Computed values

Formula  Space group  Case  Functional  Remark  Result  experiment
LiNbO2  P63/mmc  -1.2% uniaxial strain along [11-20]  HSE06  -  calculated bandgap 2.38 eV  -
silver chloride (100)/zinc phosphide (100) heterostructure, lattice match 2  -  -  r²SCAN+rVV10 with HSE06 band edges  -  hole barrier from AgCl into Zn3P2 -1.41 eV; electron barrier from Zn3P2 into AgCl -0.218 eV  -
Cl in an interstitial position at the interface of a C54-phase TiSi2(311) film with Si(111)  -  1.3·10¹⁴ at./cm²  HSE06  another sort of site lies lower; an idealized interface; the same calculation in r2SCAN failed its lab check  electron Schottky barrier height 0.41 eV; hole barrier height 0.74 eV  -
Zr3NbGa2C2  P3m1  -  r²SCAN  -  nearest-neighbour Nb–C distance 2.22 Å; nearest-neighbour Zr–C distance 2.28 Å; nearest-neighbour Nb–Ga distance 2.86 Å; nearest-neighbour Zr–Ga distance 2.95 Å  -
tetragonal Sc2MgRh4In  P4/mmm, tetragonal  -  r²SCAN  -  Drude plasma frequency in the a direction 4.3 eV; ħω_p,c 4.4 eV  -
tetragonal FeAuO4  I41md, tetragonal  600 K  r²SCAN+U  -  lattice thermal conductivity 6.6 W/m·K; lattice thermal conductivity κ_l in the absence of isotopic disorder 6.6 W/m·K; phonon thermal conductivity κ_ph in grains of size 100 nm 5.0 W/m·K; phonon thermal diffusivity 1.9 mm²/s; C_V per unit volume 3.51 MJ/(m³ K); heat-capacity-weighted phonon–phonon linewidth in per cent of frequency 2.4  -
SnCdS2  P-3m1  -  PBEsol  -  lowest q = 0 optical phonon frequency ν_opt (minus sign if imaginary) 45.21 1/cm  -
orthorhombic YZnTe2  Amm2, orthorhombic  -  r²SCAN+rVV10  -  average Bader charge of Y 1.75 e; average Bader charge of Zn 0.24 e; average Bader charge of Te -0.99 e  -
cubic Tb2MgS4  Fd-3m, cubic  -  r²SCAN  -  formation energy -2.18 eV per atom  -
TlSmSnBr6  P312  -  r²SCAN+rVV10 shifted to the HSE06 gap  -  ordinary index n_o at 589 nm (E ⊥ c) 2.17; refractive index along the c axis at 589 nm 2.10  -
orthorhombic CaNi2O4  Cmcm, orthorhombic  -  r²SCAN+U  -  formation energy -1.63 eV per atom  -
amorphous Zr42Te58 oxide  -  -  r²SCAN+rVV10  a learned potential made the glass  mass per unit volume 5.262 g/cm³; Young modulus 61.472 GPa; mean cationic coordination number ⟨CN⟩ 4.940; average bond length 2.049 Å; formation energy E_f -2.164 eV per atom  -
tetragonal TiNb5Sb2  P-4m2, tetragonal  -  r²SCAN  -  Fermi-level density of states g(E_F) in the presence of SOC 0.97 per eV per atom  -
rhombohedral CdIn2SiO6  R3, rhombohedral  uniaxially strained by +1.5% along [0001]  r²SCAN  -  atomic volume 11.3 Å³ per atom  -
monoclinic C13H17NO4S  P21, monoclinic  -  r²SCAN+rVV10  -  b-axis hole effective mass 15 m_0; hole mass m_h at 8 degrees from [101] 34 m_0  -
RbLaSe4  P4/nbm  at 300 K  r²SCAN+rVV10  -  third- to second-order force ratio F_3/F_2 in percent at classical thermal displacements 22; percentage of the inverse lifetime of heat-carrying phonons due to four-phonon collisions 9; percent of lattice heat conduction due to interband phonon tunneling 9  -
monoclinic SrTeSe2  Pm, monoclinic  point defect N(Se), 2c position, (x, y, z) = (-0.01, 0.25, 0.65)  HSE06  -  E(0/-) - E_VBM 0.01 eV; E_CBM - E(0/-) 0.93 eV  -
orthorhombic Ca(VO)2(PO4)2  Fdd2, orthorhombic  -  Boltzmann equation in r²SCAN+U  without scattering by spins  ratio of κ_ph along the most conductive direction to that along the least conductive (600 K, Boltzmann equation, r²SCAN+U) 1.43; lowest directional κ_L at 600 K (r2SCAN+U, phonon BTE) 2.01 W/m·K; isotropically averaged lattice contribution to the thermal conductivity at 600 K (DFT+U, r2SCAN functional) 2.30 W/m·K  -
tetragonal W2NbRu2Cu  P4mm, tetragonal  -  PBEsol  -  basal-plane ρ_e-ph at room temperature 26.41 μΩ-cm; e-ph resistivity at room temperature (I ∥ c) 54.27 μΩ-cm; electron-phonon interaction constant lambda 1.194; conduction-electron mean free path at room temperature 2.563 nm  -
orthorhombic LiH2PO4 (lithium dihydrogen phosphate)  Pna21, orthorhombic  -  r²SCAN  -  stiffness matrix element C44 22.6 GPa; stiffness matrix element C55 22.8 GPa; stiffness matrix element C66 23.4 GPa  -
6H-perovskite Ba3ZnSb2O9  -  -  r²SCAN  -  hull distance 0.0 meV per atom; energy of cohesion 4.87 eV per atom; crystal density 6.65 g/cm³; ΔH_f (incl. SOC) -2.317 eV per atom  -
monoclinic Sr2CPNIBr  Pm, monoclinic  -  vdW-DF-C09  -  directional harmonic mean hole mass ⟨1/m_h*⟩⁻¹ 1.421 m_0  -
orthorhombic Sr3(BO3)2 (strontium orthoborate)  Pnnm, orthorhombic  -  r²SCAN  -  atomic volume 14.5 Å³ per atom  Sr3(BO3)2 (R-3c): volume = 13.48 Å³/atom (diffraction)
monoclinic CeAg3Br2Cl6  C2/m, monoclinic  -  r²SCAN+rVV10  -  average Bader charge of Ag 0.67 e; average Bader charge of Ce 2.19 e; average Bader charge of Br -0.39 e; average Bader charge of Cl -0.57 e  -